First-principles data

La3Ge2S8Cl in C2/c
functional: DFT-r2SCAN
average volume of lanthanum atoms by Bader partitioning: 21.1 Å³
average volume of germanium atoms by Bader partitioning: 11.9 Å³
average volume of sulfur atoms by Bader partitioning: 27.8 Å³
average volume of chlorine atoms by Bader partitioning: 33.9 Å³

Ga8Cu4Yb in I4/mmm, #139
functional: DFT-r2SCAN
ε″ (interband, 0.5 eV): 96
ε″ (interband, 0.75 eV): 72
ε″ (interband, 1 eV): 61
ε″ (interband, 1.25 eV): 51
ε″ (interband, 1.5 eV): 53
ε″ (interband, 2 eV): 36

Tb4Na5Si4O16F in I-4, #82, neutral missing O atom, 8g (0.2, 0.76, 0.07), oxygen-rich growth
functional: DFT-r2SCAN
unrelaxed formation energy E_f: 6.44 eV
net magnetic moment change without the 4f contribution: 0.0 Bohr magnetons

Au4Ag4Pd3 in Amm2, #38
functional: DFT-r2SCAN
average volume per atom: 17.6 A^3/atom

BaZnGeSe4 in Ama2
functional: DFT-HSE06
calculated minimum direct energy gap: 2.60 eV
calculated band gap in the presence of spin-orbit coupling: 2.34 eV
lab value: band gap = 2.46 eV (powder)

Li2Sn(OH)6 in P-31m
functional: DFT-r2SCAN
compression modulus: 37 GPa

BaI4 in P-1, #2
functional: r2SCAN+rVV10
average volume of barium atoms by Bader partitioning: 29.3 Å³
average volume of iodine atoms by Bader partitioning: 45.8 Å³

tetragonal lanthanum copper oxyselenide (100) covered by δ-Ni2Si(001)
functional: r2SCAN+rVV10
remark: this method failed a lab check: work of separation
separation work: 1.61 J/m2